* Y4Ru3Pd (space group P4/mmm): DFT-r2SCAN E_above_hull 18 meV atom⁻¹, cohesive energy of the solid 5.41 eV/atom, density of states at the Fermi level 0.49 per eV per atom, Sommerfeld parameter γ from the bare DOS at E$_{F}$ 9.20 mJ/(mol K²), theoretical density 7.98 g/cm3
* Ba3Sr3Ga4 (space group Amm2): DFT-r2SCAN E_above_hull 63 meV atom⁻¹, cohesive energy of the solid 2.63 eV/atom, density of states at the Fermi level 0.59 per eV per atom, Sommerfeld parameter γ from the bare DOS at E$_{F}$ 13.8 mJ/(mol K²), theoretical density 4.27 g/cm3
* Nb$_{4}$BC$_{2}$ (space group Cmcm): DFT-r2SCAN E_above_hull 53 meV atom⁻¹, cohesive energy of the solid 7.39 eV/atom, density of states at the Fermi level 0.34 per eV per atom, Sommerfeld parameter γ from the bare DOS at E$_{F}$ 5.67 mJ/(mol K²), theoretical density 7.64 g/cm3
* Rb2NaMgF6 (space group Fm-3m): DFT-r2SCAN E_above_hull 38 meV atom⁻¹, cohesive energy of the solid 3.89 eV/atom, density of states at the Fermi level 0.97 per eV per atom, Sommerfeld parameter γ from the bare DOS at E$_{F}$ 23.0 mJ/(mol K²), theoretical density 3.65 g/cm3
* RhCu5 (space group C2/m): DFT-r2SCAN E_above_hull 15 meV atom⁻¹, cohesive energy of the solid 4.14 eV/atom, density of states at the Fermi level 0.41 per eV per atom, Sommerfeld parameter γ from the bare DOS at E$_{F}$ 5.76 mJ/(mol K²), theoretical density 9.77 g/cm3
* YRh$_{2}$IrC (space group P4/mmm): DFT-r2SCAN E_above_hull 68 meV atom⁻¹, cohesive energy of the solid 6.43 eV/atom, density of states at the Fermi level 0.15 per eV per atom, Sommerfeld parameter γ from the bare DOS at E$_{F}$ 1.80 mJ/(mol K²), theoretical density 11.46 g/cm3, SOC-corrected formation energy -0.464 eV/atom
* Cs$_{2}$In$_{2}$Br$_{5}$ (space group Ima2): r2SCAN+rVV10 E_above_hull 66 meV atom⁻¹, cohesive energy of the solid 2.95 eV/atom, density of states at the Fermi level 0.09 per eV per atom, Sommerfeld parameter γ from the bare DOS at E$_{F}$ 1.89 mJ/(mol K²), theoretical density 4.07 g/cm3
* SrNiPdSb$_{2}$ (space group P4/nmm): DFT-r2SCAN E_above_hull 31 meV atom⁻¹, cohesive energy of the solid 3.81 eV/atom, density of states at the Fermi level 0.52 per eV per atom, Sommerfeld parameter γ from the bare DOS at E$_{F}$ 6.10 mJ/(mol K²), theoretical density 7.41 g/cm3, SOC-corrected formation energy -0.674 eV/atom
* Sr$_{2}$PtZn$_{4}$Ge$_{3}$ (space group P-4m2): DFT-r2SCAN E_above_hull 61 meV atom⁻¹, cohesive energy of the solid 3.17 eV/atom, density of states at the Fermi level 0.36 per eV per atom, Sommerfeld parameter γ from the bare DOS at E$_{F}$ 8.4 mJ/(mol K²), theoretical density 7.09 g/cm3, SOC-corrected formation energy -0.479 eV/atom
* MnZrSnSe$_{3}$ (space group Cmcm): r2SCAN+rVV10 E_above_hull 190 meV atom⁻¹, cohesive energy of the solid 4.41 eV/atom, density of states at the Fermi level 0.22 per eV per atom, Sommerfeld parameter γ from the bare DOS at E$_{F}$ 3.12 mJ/(mol K²), theoretical density 6.15 g/cm3, SOC-corrected formation energy -0.902 eV/atom
* TaTe3 (space group P21/m): r2SCAN+rVV10 E_above_hull 20 meV atom⁻¹, cohesive energy of the solid 4.29 eV/atom, density of states at the Fermi level 0.19 per eV per atom, Sommerfeld parameter γ from the bare DOS at E$_{F}$ 1.76 mJ/(mol K²), theoretical density 8.49 g/cm3, SOC-corrected formation energy -0.317 eV/atom
* Eu$_{2}$CuTe$_{4}$ (space group P-4m2): r2SCAN+rVV10 E_above_hull 0.0 meV atom⁻¹, cohesive energy of the solid 3.89 eV/atom, density of states at the Fermi level 0.67 per eV per atom, Sommerfeld parameter γ from the bare DOS at E$_{F}$ 11.06 mJ/(mol K²), theoretical density 7.46 g/cm3, SOC-corrected formation energy -1.183 eV/atom
* MgNi$_{4}$Si$_{6}$ (space group I-42m): DFT-r2SCAN E_above_hull 154 meV atom⁻¹, cohesive energy of the solid 4.64 eV/atom, density of states at the Fermi level 0.32 per eV per atom, Sommerfeld parameter γ from the bare DOS at E$_{F}$ 8.2 mJ/(mol K²), theoretical density 4.75 g/cm3
* La$_{2}$FeN$_{2}$ (space group I4/mmm): DFT-r2SCAN E_above_hull 26 meV atom⁻¹, cohesive energy of the solid 5.62 eV/atom, density of states at the Fermi level 0.22 per eV per atom, Sommerfeld parameter γ from the bare DOS at E$_{F}$ 2.65 mJ/(mol K²), theoretical density 6.82 g/cm3
* ScAu$_{2}$ (space group I4/mmm): DFT-r2SCAN E_above_hull 0.0 meV atom⁻¹, cohesive energy of the solid 4.50 eV/atom, density of states at the Fermi level 0.34 per eV per atom, Sommerfeld parameter γ from the bare DOS at E$_{F}$ 2.40 mJ/(mol K²), theoretical density 13.27 g/cm3, SOC-corrected formation energy -0.895 eV/atom [experiment: formation enthalpy -250.2 kJ/mol (high-temperature direct synthesis calorimetry)]
* BaAg6Si2 (space group P4/mmm): DFT-r2SCAN E_above_hull 47 meV atom⁻¹, cohesive energy of the solid 3.30 eV/atom, density of states at the Fermi level 0.27 per eV per atom, Sommerfeld parameter γ from the bare DOS at E$_{F}$ 5.76 mJ/(mol K²), theoretical density 7.82 g/cm3
* Y$_{5}$IrPd$_{2}$ (space group Pbam): DFT-r2SCAN E_above_hull 38 meV atom⁻¹, cohesive energy of the solid 5.22 eV/atom, density of states at the Fermi level 0.74 per eV per atom, Sommerfeld parameter γ from the bare DOS at E$_{F}$ 13.92 mJ/(mol K²), theoretical density 7.05 g/cm3, SOC-corrected formation energy -0.718 eV/atom
* Y$_{3}$Au$_{2}$Ga$_{3}$ (space group Cmcm): DFT-r2SCAN E_above_hull 20 meV atom⁻¹, cohesive energy of the solid 4.33 eV/atom, density of states at the Fermi level 0.42 per eV per atom, Sommerfeld parameter γ from the bare DOS at E$_{F}$ 8.00 mJ/(mol K²), theoretical density 8.43 g/cm3, SOC-corrected formation energy -0.885 eV/atom
* Mg$_{3}$Pd$_{2}$Zn$_{9}$ (space group Immm): DFT-r2SCAN E_above_hull 116 meV atom⁻¹, cohesive energy of the solid 2.11 eV/atom, density of states at the Fermi level 0.33 per eV per atom, Sommerfeld parameter γ from the bare DOS at E$_{F}$ 10.9 mJ/(mol K²), theoretical density 6.42 g/cm3
* La$_{3}$Ni$_{9}$Si$_{2}$ (space group Immm): DFT-r2SCAN E_above_hull 94 meV atom⁻¹, cohesive energy of the solid 4.89 eV/atom, density of states at the Fermi level 0.63 per eV per atom, Sommerfeld parameter γ from the bare DOS at E$_{F}$ 20.9 mJ/(mol K²), theoretical density 7.40 g/cm3
* HfCo$_{2}$SiC (space group Cmcm): DFT-r2SCAN E_above_hull 127 meV atom⁻¹, cohesive energy of the solid 6.12 eV/atom, density of states at the Fermi level 0.32 per eV per atom, Sommerfeld parameter γ from the bare DOS at E$_{F}$ 3.80 mJ/(mol K²), theoretical density 9.45 g/cm3, SOC-corrected formation energy -0.496 eV/atom
* LaMnSi$_{2}$ (space group Cmcm): DFT-r2SCAN E_above_hull 0.0 meV atom⁻¹, cohesive energy of the solid 4.78 eV/atom, density of states at the Fermi level 0.38 per eV per atom, Sommerfeld parameter γ from the bare DOS at E$_{F}$ 3.56 mJ/(mol K²), theoretical density 5.29 g/cm3
* BaCuAuGe2 (space group I-4m2): DFT-r2SCAN E_above_hull 52 meV atom⁻¹, cohesive energy of the solid 3.85 eV/atom, density of states at the Fermi level 0.35 per eV per atom, Sommerfeld parameter γ from the bare DOS at E$_{F}$ 4.10 mJ/(mol K²), theoretical density 8.39 g/cm3, SOC-corrected formation energy -0.429 eV/atom
* BaHf$_{3}$N$_{4}$ (space group P6$_{3}$/mmc): DFT-r2SCAN E_above_hull 64 meV atom⁻¹, cohesive energy of the solid 6.72 eV/atom, density of states at the Fermi level 0.25 per eV per atom, Sommerfeld parameter γ from the bare DOS at E$_{F}$ 4.80 mJ/(mol K²), theoretical density 11.24 g/cm3, SOC-corrected formation energy -1.678 eV/atom
* Au5ZnBi (space group P4/mmm): DFT-r2SCAN E_above_hull 68 meV atom⁻¹, cohesive energy of the solid 3.00 eV/atom, density of states at the Fermi level 0.28 per eV per atom, Sommerfeld parameter γ from the bare DOS at E$_{F}$ 4.69 mJ/(mol K²), theoretical density 14.99 g/cm3, SOC-corrected formation energy -0.007 eV/atom
* CrFe$_{7}$ (space group I4/mmm): DFT-r2SCAN E_above_hull 31 meV atom⁻¹, cohesive energy of the solid 4.49 eV/atom, density of states at the Fermi level 0.50 per eV per atom, Sommerfeld parameter γ from the bare DOS at E$_{F}$ 9.44 mJ/(mol K²), theoretical density 7.82 g/cm3
* V$_{4}$Ga$_{2}$C (space group Fd-3m): DFT-r2SCAN E_above_hull 93 meV atom⁻¹, cohesive energy of the solid 4.93 eV/atom, density of states at the Fermi level 0.36 per eV per atom, Sommerfeld parameter γ from the bare DOS at E$_{F}$ 5.88 mJ/(mol K²), theoretical density 6.82 g/cm3
* ZrTaMoIr (space group F-43m): DFT-r2SCAN E_above_hull 45 meV atom⁻¹, cohesive energy of the solid 7.15 eV/atom, density of states at the Fermi level 0.26 per eV per atom, Sommerfeld parameter γ from the bare DOS at E$_{F}$ 2.40 mJ/(mol K²), theoretical density 13.69 g/cm3, SOC-corrected formation energy -0.559 eV/atom
* TaCoSi (space group Pnma): DFT-r2SCAN E_above_hull 0.0 meV atom⁻¹, cohesive energy of the solid 6.46 eV/atom, density of states at the Fermi level 0.22 per eV per atom, Sommerfeld parameter γ from the bare DOS at E$_{F}$ 1.53 mJ/(mol K²), theoretical density 11.38 g/cm3, SOC-corrected formation energy -0.677 eV/atom
* Mg$_{5}$In (space group Amm2): DFT-r2SCAN E_above_hull 25 meV atom⁻¹, cohesive energy of the solid 1.87 eV/atom, density of states at the Fermi level 0.36 per eV per atom, Sommerfeld parameter γ from the bare DOS at E$_{F}$ 5.10 mJ/(mol K²), theoretical density 2.90 g/cm3
* VFeNiGa (space group F-43m): DFT-r2SCAN E_above_hull 38 meV atom⁻¹, cohesive energy of the solid 4.45 eV/atom, density of states at the Fermi level 0.64 per eV per atom, Sommerfeld parameter γ from the bare DOS at E$_{F}$ 6.04 mJ/(mol K²), theoretical density 8.13 g/cm3
* TaNb2Al2 (space group P4/mbm): DFT-r2SCAN E_above_hull 11 meV atom⁻¹, cohesive energy of the solid 5.95 eV/atom, density of states at the Fermi level 0.33 per eV per atom, Sommerfeld parameter γ from the bare DOS at E$_{F}$ 3.90 mJ/(mol K²), theoretical density 8.24 g/cm3, SOC-corrected formation energy -0.348 eV/atom